In the gas phase, K has an ionization energy of 4.34 eV as a free atom.

The element N has an ionization energy of 14.53 eV.

Lu has an ionization energy of 5.43 eV.

The measured ionization energy of Fr is 4.07 eV.

The ionization energy of the Cm atom is 5.99 eV.

The ionization energy of W is 7.86 eV.

Tables give the ionization energy of O as 13.62 eV.

The ionization energy of the Cr atom is 6.77 eV.

For Nb, the ionization energy is 6.76 eV.

In the gas phase, Au has an ionization energy of 9.23 eV as a free atom.